Calculated properties

At the r²SCAN+rVV10 level, neutral Va$_{\mathrm{O}}$ in VO$_{3}$ (space group C2/m, no. 12) (O-rich chemical potentials, position 4i, (x, y, z) = (0.45, 0, 0.47)) shows a net magnetic moment change Δμ of 2 Bohr magnetons. According to r2SCAN, GdPdCd (space group P-62m) has a magnetic polarization J of 1.33 T and a DOS spin polarization at E$_{F}$ of 18 %. As measured, it has a saturation moment per atom of 2.433 μB (4.2 K, magnetization at 5 T). According to r2SCAN, HfMg$_{14}$Ca (space group P-6m2, no. 187) has a DOS at the Fermi level (SOC included) of 0.51 per eV per atom and a cohesive energy with SOC of 1.94 eV/atom. At the r2SCAN level, a (10-11)-oriented surface of InSc$_{2}$Se (space group P6$_{3}$/mmc, no. 194) (outermost layer Sc, subsurface Se) shows an E$_{vac}$ − E$_{F}$ of 2.97 eV. At the r²SCAN+U level, Mg30TiVO32 (space group P4/mmm) shows a N$_{v}$ at 300 K of 6.4e+20 cm⁻³, a separation of the two highest valence bands in the VBM spin channel of 0.04 eV and a depth of the opposite-spin valence-band top below the VBM of 1.00 eV. According to HSE06, Ag$_{2}$LiSbSeS$_{3}$ (space group Pc, no. 7) has a calculated band gap of 1.75 eV. According to PBEsol, W$_{2}$Ni$_{2}$TiHf (space group Imm2, no. 44) has a density of states within about 0.4 eV of the Fermi energy of 1.188 states/eV per atom, a Voigt–Reuss–Hill shear modulus of 71.05 GPa, a Hill-averaged Young's modulus of 191.2 GPa, a highest Gamma-point phonon wavenumber of the calculated cell of 310.4 cm⁻¹, a Poisson's ratio (Hill) of 0.345 and a longitudinal sound velocity v$_{l}$ (polycrystalline) of 4.804 km/s. At the HSE06 level, a neutral Ga vacancy (5-fold site) in Sr2Au4Ga3Al (space group P-4m2) (30-atom cell) shows a density of states within about 0.4 eV of the Fermi energy of 0.379 states/eV per atom.